Computed values

At the MACE-MPA-0 (machine-learned potential) level, a neutral Cr monovacancy (VCr) in cubic CrMnRuSb (F-43m, #216) (32-atom cell, from the pure elements) shows a formation energy of -0.2 eV.
According to DFT-r2SCAN, In2GeS4 (C2/m) (remark: has imaginary modes; without LO-TO splitting) has an ω_max(Γ) of 306 cm^-1.
At the OFR2 level, Au2InAlTe4 (I-4) (remark: doubtful: it includes the strain energy of another functional's geometry) shows a formation energy per atom of -0.3 eV atom⁻¹.
According to DFT-r2SCAN, Ni2FeGe (Fm-3m) has a shear elastic modulus of 44 GPa and a modulus of elasticity of 122 GPa.
According to DFT-r2SCAN, orthorhombic AlF5Mg (Immm, #71) has a hole effective mass along c of 2.4 mₑ, an effective hole mass parallel to b of 3.1 mₑ and an effective mass of holes in the a direction of 7.6 mₑ.
According to DFT-r2SCAN, Pb (Fm-3m) has a V/N of 31 Å^3/atom. In the lab, it shows a volume of 30.32 Å³/atom (diffraction).
At the r²SCANh level, Zr2SnC MAX phase (P63/mmc) shows a formation energy per atom of -0.9 eV atom⁻¹.
At the DFT-r2SCAN level, tetragonal NaO2Pr (I41/amd, #141) shows an energy separation ΔE to the next valence band of 0.00 eV.
According to r²SCAN+U, orthorhombic AcBa3Mn2O8 (Amm2, #38) has a DOS at EF of 0.040 per eV per atom.
At the DFT-r2SCAN level, Ta5Rh (P4/mmm) (-1% biaxial strain in the (001) plane) shows a density of electronic states g(E) within roughly 0.2 eV on either side of the Fermi level of 0.755 states/eV per atom, a strain energy per atom of 3.514 meV per atom and a direction-averaged in-plane stress σip (positive for tension) of -3.022 GPa.
At the DFT-r2SCAN level, tetragonal AlMn4Ti3 (P4/mmm, #123) shows a largest sphere-integrated spin magnetic moment of 3.09 μB.
At the HSE06 + spin-orbit coupling level, conduction electrons in cubic GeTe shows a peak thermoelectric power factor per relaxation time at 300 K for a thermopower magnitude of 100 μV/K or more of 35 ×10¹⁰ W/(m K² s).
According to DFT-HSE06, orthorhombic BrFPb (Cmcm, #63) has a calculated energy band gap of 3.8 eV.
According to DFT-HSE06, orthorhombic CdCuNp2O8 (Cmmm, #65) has a calculated energy band gap of 3.0 eV.
At the DFT-r2SCAN level, HfNi9Al2 (P4/mmm) shows a calculated SOC-corrected band gap of 0.00 eV.
At the DFT-r2SCAN level, tetragonal BO4V (I-4, #82) (remark: without LO-TO splitting) shows an ω_max(Γ) of 1068 cm^-1.